Simulation summary

1. ZnCdS₂ [Pmc2₁]: r²SCAN thermal expansion at 300 K (a) 7.4 ppm/K, thermal expansion at 300 K (b) 6.6 ppm/K, thermal expansion at 300 K (c) 5.0 ppm/K
2. HgMgSi₂As₄ [I4̄]: r²SCAN thermal expansion at 300 K (a) 8.9 ppm/K, thermal expansion at 300 K (b) 8.9 ppm/K, thermal expansion at 300 K (c) 0.1 ppm/K
3. Ag₂Ca [Imma]: r²SCAN thermal expansion at 300 K (a) 14.9 ppm/K, thermal expansion at 300 K (b) 25.0 ppm/K, thermal expansion at 300 K (c) 14.1 ppm/K
4. VMg₂O₄ [I4₁/amd]: r²SCAN+U thermal expansion at 300 K (a) 8.2 ppm/K, thermal expansion at 300 K (b) 8.2 ppm/K, thermal expansion at 300 K (c) 4.4 ppm/K
5. IrF₃ [R3̄c]: r²SCAN thermal expansion at 300 K (a) 7.0 ppm/K, thermal expansion at 300 K (b) 7.0 ppm/K, thermal expansion at 300 K (c) 18.5 ppm/K
6. NiBa₃O₄ [R3̄]: r²SCAN+U thermal expansion at 300 K (a) 12.5 ppm/K, thermal expansion at 300 K (b) 12.5 ppm/K, thermal expansion at 300 K (c) 25.0 ppm/K
7. 1T-TiS₂ [P3̄m1]: r²SCAN+rVV10 thermal expansion at 300 K (a) 17.1 ppm/K, thermal expansion at 300 K (b) 17.1 ppm/K, thermal expansion at 300 K (c) 28.0 ppm/K; vs lab value: linear thermal expansion coefficient = 9.6 10⁻⁶/K (C6, along a, 298 K, Ti1+xS2, x near 0), linear thermal expansion coefficient = 19.4 10⁻⁶/K (C6, along c, 298 K, Ti1+xS2, x near 0)
8. beta-V₂Cu₂O₇: r²SCAN thermal expansion at 300 K (a) 2.3 ppm/K, thermal expansion at 300 K (b) 11.8 ppm/K, thermal expansion at 300 K (c) -6.1 ppm/K; vs lab value: linear thermal expansion coefficient = -3.7 10⁻⁶/K (295 to 723 K, high-temperature X-ray diffraction), linear thermal expansion coefficient = -9.51 10⁻⁶/K (along c, 295 to 673 K, high-temperature X-ray diffraction)
9. VSc₃O₆ [R3̄]: r²SCAN+U thermal expansion at 300 K (a) 9.2 ppm/K, thermal expansion at 300 K (b) 9.2 ppm/K, thermal expansion at 300 K (c) 2.5 ppm/K
10. TiHfN₂ [P4/mmm]: r²SCAN thermal expansion at 300 K (a) 8.0 ppm/K, thermal expansion at 300 K (b) 8.0 ppm/K, thermal expansion at 300 K (c) 5.2 ppm/K